TiV₂Si in Ama2, no. 40
functional: DFT (r2SCAN)
net magnetic moment μ: 0.00 μ_B/atom

FrNp₂F₈ in C2/m, no. 12
functional: DFT (r2SCAN)
net magnetic moment μ: 0.64 μ_B/atom

Hf₆Hg₄C₅ in C2/m, no. 12
functional: DFT (r2SCAN)
net magnetic moment μ: 0.00 μ_B/atom

K₂Y₄(CN₂)₇ in C2/m, no. 12
functional: DFT (r2SCAN)
net magnetic moment μ: 0.00 μ_B/atom

Y₃Au in Cmcm, no. 63
functional: DFT (r2SCAN)
net magnetic moment μ: 0.35 μ_B/atom

Na₄TlNiO₃ in P4/mmm, no. 123
functional: DFT (r2SCAN)
net magnetic moment μ: 0.00 μ_B/atom

Nb₅Ge₃ in I4/mcm, no. 140
functional: PBE0
net magnetic moment μ: 0.00 μ_B/atom

CuNiMnTe₃ in P2₁/m, no. 11
functional: r2SCAN+rVV10
net magnetic moment μ: 0.49 μ_B/atom

FeGe2 in I4/mcm, +2.4% biaxial strain in the (110) plane
functional: DFT (r2SCAN)
net magnetic moment μ: 0.61 μ_B/atom

Mn₃Pt in P4̄m2, no. 115
functional: DFT-LDA
net magnetic moment μ: 0.00 μ_B/atom

Ruddlesden-Popper Sr3Fe2O6 in I4/mmm, +1.5% shear strain between [001] and [110]
functional: hybrid DFT (HSE06)
remark: not the ground state
net magnetic moment μ: 0.91 μ_B/atom

UCuAs₂ in P4/nmm, no. 129
functional: DFT (r2SCAN)
net magnetic moment μ: 0.61 μ_B/atom
experiment: saturation moment per atom 0.3175 μB (single crystal, magnetisation)

CrRh₂Cu in Pmmm, no. 47
functional: DFT (r2SCAN)
net magnetic moment μ: 0.00 μ_B/atom

MgSn2S4 in Fd-3m
functional: DFT (r2SCAN)
net magnetic moment μ: 0.00 μ_B/atom

BaRh₂Ga₃ in Cmcm, no. 63
functional: DFT (r2SCAN)
net magnetic moment μ: 0.00 μ_B/atom

Am₄Pd₃Au in Pmm2, no. 25
functional: DFT (r2SCAN)
net magnetic moment μ: 3.52 μ_B/atom

Fe2CrO5 in C2/c
functional: r2SCAN+U
net magnetic moment μ: 0.00 μ_B/atom

BaV₇O₉ in P4/mmm, no. 123
functional: r2SCAN+U
net magnetic moment μ: 0.00 μ_B/atom

tetragonal WO₃ in P4/nmm, no. 129
functional: hybrid DFT (HSE06)
net magnetic moment μ: 0.00 μ_B/atom

LiCeIn₂Br₆ in P2₁/c, no. 14
functional: r2SCAN+U
net magnetic moment μ: 0.10 μ_B/atom

Be₄NiO₅ in Pmn2₁, no. 31
functional: DFT (r2SCAN)
net magnetic moment μ: 0.00 μ_B/atom

Be₄PoTe₃ in Pmn2₁, no. 31
functional: HSE06+D3
net magnetic moment μ: 0.00 μ_B/atom

Mn₂F₅ in C2/c, no. 15
functional: r2SCAN+U
net magnetic moment μ: 0.00 μ_B/atom

Ca₂CrRe₂O₁₂ in Pbcn, no. 60
functional: DFT (r2SCAN)
net magnetic moment μ: 0.00 μ_B/atom